| formula | space group | case | theory | result | lab value |
|---|---|---|---|---|---|
| BaCuIn4 | Cmcm | - | r²SCAN | volume-normalized absorption cross section of a small nanosphere in water (400–700 nm) 15 μm²/μm³; volume-normalized absorption cross section of a small nanosphere in water (700–1350 nm) 3.1 μm²/μm³ | - |
| Sc3AlO6 | Cmc21 | - | HSE | clamped-ion dielectric permittivity ε(∞) 3.89; refr. index 1.97; refractive index anisotropy (Δn) 0.027; sub-gap reflectivity R 0.107; electronic polarizability volume 12.7 Å³ per formula unit | - |
| Y4RhSe2S | P2/m | - | r²SCAN | calculated Eg 0.00 eV | - |
| SrPdPtGa2 | P4/nmm | - | r²SCAN | Pt–Ga nearest-neighbor distance 2.54 Å; Pd–Ga nearest-neighbor distance 2.55 Å; Sr–Pt nearest-neighbor distance 3.34 Å | - |
| PrNi5 | P6/mmm | - | rev-vdW-DF2 | length of lattice vector a 4.951 Å; cell length c 3.945 Å | a = 4.948, c = 3.973 Å (CaCu5 type) |
| Hf2ON2 | P1 | - | r²SCAN shifted to the HSE06 gap | direct optical absorption onset E_onset at 1 μm⁻¹ 3.73 eV; calculated absorption onset relative to the band gap 0.57 eV; direct optical absorption onset E_onset at 10 μm⁻¹ 4.26 eV; direct optical absorption coefficient α at λ = 589 nm 0.00 per μm; theoretical maximum power conversion efficiency of a 0.5 μm thick solar cell from direct absorption 1.0 % | - |
| β-SrCN2 | - | - | r²SCAN | atomic volume 17.2 Å^3/atom | volume 17.12 Å³/atom (293 K, diffraction) |
| Ca2Ni3Cu | R-3m | - | r²SCAN | Drude plasma frequency 3.6 eV; root-mean-square Fermi velocity 0.33 ×10⁶ m/s; electronic density of states N(EF) for both spin directions 0.72 per eV per atom; electron–phonon coupling constant λ 0.25; electron–phonon transport coupling constant λtr 0.26; energy below which phonons contribute 50% of the transport coupling constant λtr 18 meV | - |
| Ba2Ca(PO4)2 | C2/m | - | r²SCAN | abs(CQ) for Ca 12.0 MHz; highest nuclear quadrupole resonance frequency of calcium 2.56 MHz; principal EFG component Vzz at the P site 1.04 ×10²¹ V/m²; asymmetry parameter of the electric field gradient at P 0.96 | - |
| fcc Au(100) with a tetragonal Hf2Si(001) overlayer | - | - | r²SCAN+rVV10 | work of interfacial separation 4.47 J/m²; shortest interfacial contact distance 2.80 Å; contact potential difference Φ(film) − Φ(substrate) -0.81 eV | - |
| BaPrNpO6 | P-31c | - | r²SCAN shifted to the HSE06 gap | ordinary refractive index at 589 nm 2.08; refractive index nc at 589 nm 1.93 | - |
| K3Cr(O2)4 | I-42m | - | r²SCAN shifted to the HSE06 gap | ordinary refractive index at 589 nm 1.80; refractive index nc at 589 nm 1.83 | refractive index 1.774 (powder, at 589 nm, in the basal plane, grain immersion in white light), refractive index 1.73 (powder, at 589 nm, along c, grain immersion in white light) |
| CrTaO4 | P-421m | (110) surface | r²SCAN+U | surface ionization potential (IP) 6.87 eV | - |
| AcTeBr | Pnma | - | r²SCAN+rVV10 | abs(CQ) for Br 59.4 MHz; highest nuclear quadrupole resonance frequency of bromine 29.9 MHz | - |
| ordered Cs3AuI0.5Cl1.5 | C2/m | - | r²SCAN+rVV10 | principal EFG component Vzz at the I site -1.64 ×10²¹ V/m²; asymmetry parameter of the electric field gradient at I 0.42; abs(CQ) for I 27.4 MHz; highest nuclear quadrupole resonance frequency of iodine 7.94 MHz | - |
| LaLiSTe | R-3m | +0.75% equibiaxial strain in (10-10) | GGA-PBEsol | E_strained − E_unstrained 0.617 meV atom⁻¹; mean in-plane stress σ∥ (positive = tensile) 0.490 GPa | - |